First-principles data

Mg4SnSe5 in Immm
functional: PET-OMAD-S (machine-learned potential)
remark: without LO-TO splitting
top zone-centre optical mode: 262 cm⁻¹

CaZnTe2O6 in C2/c
functional: r²SCAN+rVV10
remark: without LO-TO splitting
top zone-centre optical mode: 810 cm⁻¹

Al4TaY in F-43m
functional: DFT-PBEsol
remark: without LO-TO splitting
top zone-centre optical mode: 480 cm⁻¹

InSmBa2Se5 in Cmc21
functional: r²SCAN+rVV10
remark: without LO-TO splitting
top zone-centre optical mode: 247 cm⁻¹

Ba4CaTe5 in I4/mmm, on the lattice of Sr4CaTe5
functional: PET-OMat-S (machine-learned potential)
remark: without LO-TO splitting
top zone-centre optical mode: 192 cm⁻¹

HgPb4S5 in I4
functional: PET-OMAD-S (machine-learned potential)
remark: without LO-TO splitting
top zone-centre optical mode: 218 cm⁻¹

Li2Sn(OH)6·2H2O in P21/c
functional: r²SCAN+rVV10
remark: without LO-TO splitting
top zone-centre optical mode: 3543 cm⁻¹

Co5Pd in P-3m1
functional: DFT-HSE06
remark: doubtful: the run may have ended in a false, metastable or unconverged electronic or spin state; without LO-TO splitting
top zone-centre optical mode: 286 cm⁻¹

VS2 in R3m, uniaxially strained by -3.6% along [1-100], zero transverse strain
functional: rVV10
remark: without LO-TO splitting
top zone-centre optical mode: 408 cm⁻¹
observed: unstrained VS2 (P-3m1): highest zone-centre phonon 390 cm⁻¹ (powder, 5 K, far-infrared absorption in a CsI pellet)

AgRh5 in P4/mmm, 4 GPa
functional: DFT-HSE06
remark: without LO-TO splitting
top zone-centre optical mode: 249 cm⁻¹

L12 Pt3Ti, 8 GPa
functional: PET-OMat-S (machine-learned potential)
remark: without LO-TO splitting
top zone-centre optical mode: 185 cm⁻¹

CuPtBa2 in Amm2
functional: PET-OMAD-S (machine-learned potential)
remark: without LO-TO splitting
top zone-centre optical mode: 152 cm⁻¹

ZrTe5 in Cm
functional: r²SCAN+rVV10
remark: without LO-TO splitting
top zone-centre optical mode: 220 cm⁻¹
observed: ZrTe5 (Cmcm): highest zone-centre phonon 235 cm⁻¹ (film, Raman)

2H-VTe2
functional: rVV10
remark: without LO-TO splitting
top zone-centre optical mode: 267 cm⁻¹

V2C in Pbcn
functional: DFT-r2SCAN
remark: without LO-TO splitting
top zone-centre optical mode: 742 cm⁻¹

CaSrRbO6I in R3
functional: r²SCAN+D4
remark: without LO-TO splitting
top zone-centre optical mode: 728 cm⁻¹